DFT results

[DFT (r2SCAN)] AgNO3 (silver(I) nitrate) (space group R3m, no. 160): spontaneous polarisation = 17.4 μC/cm², switching barrier upper bound = 8.8 meV/atom, polar well depth upper bound = -8.8 meV/atom, non-polar reference's energy above the crystal = -8.8 meV/atom
[r2SCAN+rVV10] RbLuSe2 (space group R-3m): gap slope with pressure = -63.9 meV/GPa, calculated gap slope with log volume = 2.78 eV, hydrostatic bulk modulus = 43.6 GPa
[r2SCAN+SOC] K2AgYI6 (space group R3, no. 146): mean electron effective mass = 0.65 m_e
[DFT (r2SCAN)] NiPd4ZnGa2 (space group P4/mmm, no. 123): spin polarisation at Fermi level = -15 %
[a hybrid's calculation of manganese's light (HSE06 ΔSCF on r2SCAN+U's structure, scaled to measurement)] Ca(BF4)2 (calcium tetrafluoroborate) (space group Pnma, no. 62): energy of Mn²⁺'s emission = 2.55 eV
[DFT (r2SCAN)] Ba3AgSbO6 (space group R-3c), at 300 K: frequency below which heat is carried (50%) = 39 cm-1, frequency below which heat is carried (90%) = 186 cm-1
[r2SCAN+rVV10] Ag2In2Te3S (space group C2, no. 5) (remark: without LO-TO splitting): highest zone-center phonon frequency = 292 cm-1
[hybrid DFT (HSE06)] Cs2AgZn2F7 (space group I4/mmm, no. 139): calculated least direct gap = 5.17 eV, calculated band gap with spin-orbit coupling = 4.96 eV, calculated least direct gap with spin-orbit coupling = 4.99 eV
[DFT (r2SCAN)] Ca2Ag3ZnGa4 (space group P-4m2, no. 115): plasma frequency = 6.21 eV, rms Fermi velocity = 8.48 ×10⁵ m/s, resistivity times mean free path = 11.1 ×10⁻¹⁶ Ω m², lowest plasma frequency = 5.48 eV, highest plasma frequency = 6.54 eV, resistivity times mean free path along best axis = 9.72 ×10⁻¹⁶ Ω m²
[DFT (r2SCAN)] Ir3Si7 (space group Im-3m, no. 229), neutral point defect Va_Si (next to 3 Ir and 1 Si), periodic cell with 40 atoms: mean outward shift of the defect site's first shell of neighbours = 0.189 Å, largest shift of a host atom = 0.415 Å
[r2SCAN+rVV10 shifted to the HSE06 gap] Ba2Zn2P3 (space group C2/m, no. 12): calculated onset above band gap = 0.38 eV, onset of direct absorption at 10 per μm = 2.06 eV, direct absorption at 589 nm = 11 per μm, efficiency of an ideal solar cell 0.5 μm thick by direct absorption = 14.2 %
[r2SCAN+rVV10 with dielectric-dependent hybrid r2SCAN band edges] InAs(110) [F-43m] covered by AgAlTe2(110) [I-42d], lattice match 2 (remark: this method missed its lab check): valence offset (film less substrate) = -0.32 eV, conduction offset (film less substrate) = 1.67 eV